Formula; Symmetry; Case; Method; Result; experimental value
Zn4PTe2I; I-4; -; r2SCAN meta-GGA; cell volume per atom 27.0 Å^3/atom; -
BaPbSn2; P4/mmm; -; r2SCAN meta-GGA; cell volume per atom 31.6 Å^3/atom; -
HfSiO; P4/nmm; -; DFT-LDA; cell volume per atom 12.5 Å^3/atom; -
2H delafossite AuAlO2; -; -; HSE06+D3; "calculated Eg^dir 2.50 eV; calculated density 9.83 g/cm^3; formation energy ΔEcp relative to the most competing phases 69 meV/atom"; -
ordered Hg0.75Zn0.25Te; P-43m; -; r2SCAN+rVV10; magnetization M 0.00 μ_B/atom; -
α-lanthanum(III) sulfide; -; biaxially strained by +1% in the (001) plane; DFT-LDA; "longest La–neighbour distance in the first coordination sphere 3.112 Å; out-of-plane strain normal to (001) -0.859 %"; -
φ-AgIn2; -; pressure: 4 GPa; DFT (PBEsol); "a-axis length 6.684 Å; lattice parameter c 5.554 Å; calculated density 9.034 g/cm^3; average nearest-neighbor distance ⟨dNN⟩ 2.849 Å; shortest In–X distance (X in the first shell) 2.885 Å; longest In–neighbour distance in the first coordination sphere 3.577 Å"; AgIn2 (I4/mcm) at ambient pressure: a = 6.881, c = 5.62 Å (X-ray diffraction)
antiperovskite Sr3PbN; -; wavelength: 633, thickness: 10; PBE, for the best-conducting or the mean polarisation; lowest plasmon excitation energy (polarization-averaged or polarized along the best-conducting direction) 1.56 eV; -
Y2Zn3Si; P3m1; -; DFT (PBEsol); 300 K nanowire resistivity for a square cross section 8 nm on a side 47.0 μΩ·cm; -
NaAg(NO2)2; Fdd2; gap: HSE06, wavelength: 589, thickness: 500; an independent-particle absorption spectrum (r2SCAN, shifted to HSE06's gap); "calculated optical absorption edge minus bandgap 0.15 eV; spread in the absorption edge across light polarizations 0.04 eV; abs. coeff. (589 nm) 0.00 per μm; photovoltaic efficiency limit for an absorber thickness of 500 nm 0.1 %; real refractive index (589 nm) 1.76; optical birefringence at 589 nm 0.445"; -
TaB; Cmcm; -; BLYP; "density of states within about 0.2 eV of the Fermi energy 0.225 states/eV per atom; mean Fermi velocity ⟨vF⟩ 6.121 10⁵ m/s"; -
magnesium monoxide; Fm-3m; -; DFT (PBE); cell volume per atom 9.6 Å^3/atom; volume = 9.35 Å³/atom (300 K, diffraction)
BN; P-6m2; sheet, 3 layers; HSE06 hybrid DFT; calculated lowest direct band-gap energy E_dir 5.899 eV; BN (hexagonal layered, P63/mmc): smallest direct gap = 6.36 eV (film, 300 K, photocurrent excitation spectroscopy)
VFeP; F-43m; -; PET-OMat-S (machine-learned potential); softest optical mode frequency at q = 0 (negative if unstable) 312.9 cm⁻¹; -
Cs2ThI3Cl3; P21; -; r2SCAN meta-GGA; "calculated density 4.03 g/cm^3; E_coh 3.73 eV/atom"; -
KNbS2; P63/mmc; -; r2SCAN meta-GGA; formation energy per atom -1.39 eV/atom; -